Computed values

At the r2SCAN meta-GGA level, Tl₂MgCl₄ [Cmce, orthorhombic] shows a crystal density of 4.87 g/cc, an energy relative to competing phases of 8 meV atom⁻¹ and a cohesive energy per atom of 3.19 eV per atom.
At the r²SCAN with HSE06 band edges level, the N_{O} defect in BaTe₂O₆ [Cmcm, orthorhombic] (4c site (0, 0.95, 0.25)) shows a (0/-1) thermodynamic transition level above the valence band edge of 1.06 eV and a (0/-1) thermodynamic transition level below the conduction band edge of 2.27 eV.
According to r2SCAN meta-GGA, Zr3AlC2 MAX phase [P63/mmc] has a formation enthalpy of -0.85 eV per atom.
According to r²SCAN+rVV10, Cs₂SnS₃ [C2/m, monoclinic] has an rms displacement of Cs along the a axis at 298 K of 0.193 Å, a √⟨u_b²⟩ of Cs at 298 K of 0.187 Å, a root-mean-square displacement of cesium along the c axis at 298 K of 0.173 Å, an rms displacement of Sn along the a axis at 298 K of 0.152 Å, a √⟨u_b²⟩ of Sn at 298 K of 0.148 Å and a root-mean-square displacement of tin along the c axis at 298 K of 0.134 Å.
According to HSE06 hybrid DFT, K2NaMnO4 [Fddd] has a computed smallest direct band-gap energy Eg,dir of 3.87 eV.
According to r2SCAN meta-GGA, LaZn2Ga [P63/mmc] has an absorption cross section per particle volume (C_abs/V) for a small sphere immersed in water, 400 to 700 nm of 14 μm²/μm³ and an absorption cross section per particle volume (C_abs/V) for a small sphere immersed in water, 700 to 1350 nm of 3.1 μm²/μm³.
At the r²SCAN+U level, NdDyCr₂O₈ [F222, orthorhombic] (remark: 4f levels left out) shows an energy above the convex hull of 8 meV atom⁻¹, a crystal density of 5.43 g/cc and a μ_net without 4f moments of 2 μB per formula unit.
According to r2SCAN meta-GGA, Mg₃Ta₂Al₁₈ [Fd3̄m, cubic] has a Vzz at the Ta nucleus of -11.0 ×10²¹ V/m², a Ta quadrupolar asymmetry parameter ηQ of 0.00, an absolute value of eQV_zz/h at the tantalum nucleus of 847 MHz and a highest Ta NQR frequency of 181 MHz.
At the r2SCAN meta-GGA level, Ba2RhTaO6 [Fm-3m] shows a volume of 13.3 Å^3/atom.
At the r²SCAN+rVV10 level, CdH₃SI₃ [Pm, monoclinic] shows an electron density-of-states effective mass of 0.30 m_0, an effective DOS Nc (T = 300 K) of 4.2e+18 cm⁻³, a ΔE to next CB of 1.18 eV, a mh of 1.8 m_0, a mdh* of 4.8 m_0 and a valence band effective density of states Nv at 300 K of 2.7e+20 cm⁻³.
At the HSE06 hybrid DFT level, C21H16NOP [P-1] shows a computed band gap of 3.37 eV.
According to r2SCAN meta-GGA, Ti₃Ir₄Zn [Pmma, orthorhombic] has a wavelength of the dip in R(λ) of 700 nm and a reflectivity at the dip of 52 %.
At the DD-RSH-CAM level, the V_{O} defect in La₃NbO₇ [Cmcm, orthorhombic] (16h site at (0.12, 0.31, 0.53)) (remark: further charges may be stable; The perfect crystal gains by a distortion that a defect or a carrier set off in another calculation, so it is probably unstable at 0 K, and these numbers are for the undistorted form) shows a (+2/+1) thermodynamic transition level above the valence band edge of 4.39 eV and a (+2/+1) thermodynamic transition level below the conduction band edge of 0.98 eV.
At the r²SCAN+rVV10 level, rhombohedral InSe(0001) with a BaZnOS(011) overlayer shows a W_sep of 0.325 J/m^2, a shortest nearest-neighbor distance across the interface of 3.47 Å and an interfacial dipole shift of -0.183 eV.
According to HSE06 hybrid DFT, Sr₂AgAs [Fm3̄m, cubic] has a computed minimum vertical band gap of 0.518 eV.
At the r2SCAN meta-GGA level, ScTiPt₆ [P4/mmm, tetragonal] shows an avg. Bader charge (Sc) of 1.72 e, an avg. Bader charge (Ti) of 1.71 e and an avg. Bader charge (Pt) of -0.57 e.
At the CCSD(T) embedded in RPA+ level, Ti migration by the interstitial mechanism in HfSiO4 (zircon-type, charge +2, unpaired electrons: 2) (remark: this method missed its lab check) shows a migration energy Em parallel to [0 0 1] of 0.34 eV.
At the r2SCAN meta-GGA level, Ca₂RhIn₃ [P6₃/mmc, hexagonal] shows an unscreened plasma frequency of 3.79 eV, a √⟨v_F²⟩ of 5.20 ×10⁵ m/s, a bulk resistivity × electron mean free path of 18.6 ×10⁻¹⁶ Ω m², a ħω_p,min of 3.40 eV, a max. plasma freq. of 3.98 eV and a ρ × λ (best axis) of 17.1 ×10⁻¹⁶ Ω m².
According to r²SCAN+rVV10 shifted to the HSE06 gap, TlBCl₄ [P4̄2₁c, tetragonal] has a refractive index at 589 nm (E ⊥ c) of 1.84 and an index of refraction along c at a wavelength of 589 nm of 1.87.
At the r2SCAN meta-GGA level, NbNiRhZn [I4̄m2, tetragonal] shows an absorption cross section per particle volume (C_abs/V) for a small sphere immersed in water, 400 to 700 nm of 9.4 μm²/μm³ and an absorption cross section per particle volume (C_abs/V) for a small sphere immersed in water, 700 to 1350 nm of 3.5 μm²/μm³.
According to r2SCAN meta-GGA, La₅MgAg₄ [P4/mmm, tetragonal] (remark: metallic, and in good metals electrons carry most of the heat) has a bulk modulus divided by modulus of rigidity of 2.93, a compressional wave velocity of 3.26 km s⁻¹, a transverse speed of sound of 1.58 km s⁻¹, an average elastic wave velocity vm of 1.77 km s⁻¹, a θD of 173 K and a κ_min of 0.38 W/m-K.
According to HSE06 hybrid DFT, hexagonal erbium manganite [P6₃cm, hexagonal] (remark: 4f moments left out) has a maximum absolute local magnetic moment on Mn (atomic-sphere integration) of 3.26 μB. Experiment gives it an ordered moment of 3.5 μB (hexagonal YMnO3 type, for Mn, neutron diffraction).
According to r²SCAN+U, RbK₂CeI₆ [R3, rhombohedral] has a size of the spin moment per cerium atom with spin-orbit interaction included of 1.02 μB and a spin contribution to the total magnetic moment with SOC of 0.99 μB per formula unit.
At the r²SCAN+rVV10 level, Hf₃Si₂(100) with an In(001) overlayer, fit 2 shows a W_sep of 2.47 J/m^2, a shortest nearest-neighbor distance across the interface of 2.63 Å and a ΔΦ (In relative to Hf₃Si₂) of 0.594 eV.
At the r²SCAN+U level, MgTi₂O₄ [P1, triclinic] shows a G-modulus of 58.6 GPa, a Young's modulus of elasticity of 158 GPa, a Poisson's ratio of 0.34, a crystal density of 3.92 g/cc, a bulk modulus of elasticity of 167 GPa and a universal anisotropy index (5G_V/GR + KV/KR − 6) of 1.3. In the lab, MgTi2O4 (spinel, Fd-3m) shows a density of 4.05 g/cm³ (pycnometry).
At the HSE06 hybrid DFT level, CsMgInCl6 [P312] shows a computed smallest direct band-gap energy Eg,dir of 5.37 eV and a computed band gap including spin-orbit coupling of 5.33 eV.
At the r²SCAN+U level, Mg₁₄CoVO₁₆ [Pmmm, orthorhombic] shows a first moment of the normalized magnesium partial phonon density of states of 346 1/cm, a first moment of the normalized cobalt partial phonon density of states of 225 1/cm, a first moment of the normalized vanadium partial phonon density of states of 294 1/cm and a first moment of the normalized oxygen partial phonon density of states of 444 1/cm.
At the r²SCAN shifted to the HSE06 gap level, erbium oxysulfide (Er₂O₂S) [P3̄m1, trigonal] (remark: 4f levels left out) shows an optical absorption edge at 1 μm⁻¹ (direct transitions only) of 4.79 eV, a computed absorption onset relative to the band gap of 0.63 eV, an optical absorption edge at 10 μm⁻¹ (direct transitions only) of 5.61 eV, an optical absorption coefficient for vertical transitions at a wavelength of 589 nm of 0.00 per μm and a photovoltaic efficiency limit of a 0.5 μm film from direct optical transitions of 0.0 %.
At the r2SCAN meta-GGA level, HgTa₂O₆ [P4₂/mnm, tetragonal] shows a GH of 65.75 GPa, an E_VRH of 177.7 GPa, a c11 of 248.4 GPa, a c12 of 166.5 GPa and a c13 of 163.3 GPa.
At the r²SCAN+U level, NiP₂O₇ [P1̄, triclinic] shows an effective electron mass at 4° to the [11̄1̄] direction of 0.38 m_0, an effective electron mass at 7° to the [11̄1] direction of 2.1 m_0 and an effective electron mass at 20° to the [110] direction of 4.7 m_0.
According to HLE17, cadmium diarsenide (CdAs₂) [I4₁22, tetragonal] (under biaxial strain of +1.6% in the (100) plane) (remark: doubtful) has a directionally averaged hole effective mass (harmonic mean) of 0.288 m_0. When unstrained CdAs2 (I4122) is measured, the hole mass is 0.346 m_e (in the basal plane, cyclotron resonance).
According to DFT (PBEsol), the Zr_{Ni}× defect (site 3 of 4) in Zr₂TiNi₉ [P4/mmm, tetragonal] (48-atom simulation cell, with respect to the elemental phases) has a defect formation energy of 2.22 eV.